Within M08-SO, KFeO6I (space group P312) (at 5 GPa) is found to have a max. atomic spin moment ms of 2.280 μB and a median ħω of optical transitions of 12.83 eV.
Within DFT-PBEsol, YOsH₆ (space group No. 166) (remark: doubtful: the result may have an error that comes from the set-up or the analysis) is found to have a max. atomic spin moment ms of 0.289 μB.
Within DFT-HSE06, Ti3Cr2C2N3 (space group I4mm) (at 12 GPa) is found to have a max. atomic spin moment ms of 2.648 μB.
Within r2SCAN+SOC, CsNiC3N3S3 (space group P21/c) is found to have a max. atomic spin moment ms of 1.592 μB and a maximum absolute site-resolved orbital moment m_orb of 0.078 μB.
A 2D sheet of AmOCl (americium oxychloride) was studied in DFT-PBEsol, where its max. atomic spin moment ms equals 5.297 μB.
BaCaMnO₄ (space group No. 42) was studied in HLE16, where its max. atomic spin moment ms equals 3.348 μB.
Within DFT-r2SCAN, the (101) facet of Cr₂CoB₂ (space group No. 127) (9.1-Å-thick slab) (remark: doubtful) is found to have a max. atomic spin moment ms of 3.087 μB.
bunsenite (nickel oxide) was studied in DFT-HSE06 (remark: not the ground state), where its max. atomic spin moment ms equals 1.736 μB. Experiment gives it an ordered moment of 2 μB (rock salt, for Ni).
SrVSi₂O₇ (space group No. 63) was studied in DFT-r2SCAN, where its max. atomic spin moment ms equals 0.782 μB.
Within HISS, U₂TlSe₆ (space group No. 71) is found to have a max. atomic spin moment ms of 1.893 μB.
Within HISS, ZnCdMnNbO6 (space group P1) (spins alternating (010) planes) is found to have a max. atomic spin moment ms of 3.467 μB and a total energy relative to the ferromagnetically initialized calculation of -0.73 meV per Mn atom.
Within HSE03, SrCo₂O₃ (space group No. 65) (remark: doubtful) is found to have a max. atomic spin moment ms of 1.711 μB.
Ba₃Fe₃Si₂TaO₁₄ (space group No. 150) (UUD spin structure) was studied in PBEsol+U, where its max. atomic spin moment ms equals 3.698 μB and its energy referenced to the calculation started from parallel spins equals -32.06 meV per Fe atom.
Within r2SCAN+rVV10, Sr2FeO3 (space group Immm) is found to have a max. atomic spin moment ms of 3.468 μB. Experiment gives Sr2FeO3 (phase not stated) an ordered moment of 3.1 μB (for Fe).
Within DFT-PBEsol, the (101̄0) facet of Ba₃MnSb₂O₆ (space group No. 164) (10.0-Å-thick slab) is found to have a max. atomic spin moment ms of 3.810 μB.
KNp2Te6 (space group Immm) (+3% biaxial strain in the (001) plane) was studied in DFT (LDA) (remark: doubtful: the k-mesh, or the interpolation on it, may be too coarse), where its max. atomic spin moment ms equals 3.341 μB.
Within DFT-PBEsol, MnPdP (space group Pmmn) (spins up-up-down-down) is found to have a max. atomic spin moment ms of 1.563 μB, an E − E(FM start) of 124.6 meV per Mn atom and an electronic density of states near the Fermi level (within about 0.4 eV) of 0.807 states/eV per atom.
spinel GeCu₂O₄ (space group No. 141) was studied in PBEsol+SOC, where its max. atomic spin moment ms equals 0.544 μB and its maximum absolute site-resolved orbital moment m_orb equals 0.033 μB. As measured, it has an ordered moment of 0.89 μB (for Cu, 2 K, neutron powder diffraction).
Eu₃SnZnTe₅ (space group No. 160) (+3% (0001) biaxial strain) was studied in DFT-r2SCAN, where its max. atomic spin moment ms equals 6.940 μB, its E_strain equals 10.33 meV atom⁻¹ and its avg. in-plane stress (+ = tension) equals 1.648 GPa.
Within optB86b-vdW+U, Cd₂VO₄ (space group No. 12) is found to have a max. atomic spin moment ms of 1.035 μB.
MgMnW₂O₈ (space group No. 3) (1:1 superlattice) was studied in optB88-vdW (remark: not the ground state), where its max. atomic spin moment ms equals 4.443 μB.
K₆Fe₂O₅ (space group No. 8) (+1.6% strain applied along the [001] axis) was studied in DFT-HSE06 (remark: doubtful: the cell may not be fully relaxed), where its max. atomic spin moment ms equals 3.574 μB and its E_strain equals 0.560 meV atom⁻¹.
PbCr₂I₆ (space group No. 12) was studied in r2SCAN+rVV10, where its max. atomic spin moment ms equals 3.825 μB.
Ca₃IrO₆ (space group No. 225) was studied in PBEsol+SOC, where its max. atomic spin moment ms equals 0.021 μB.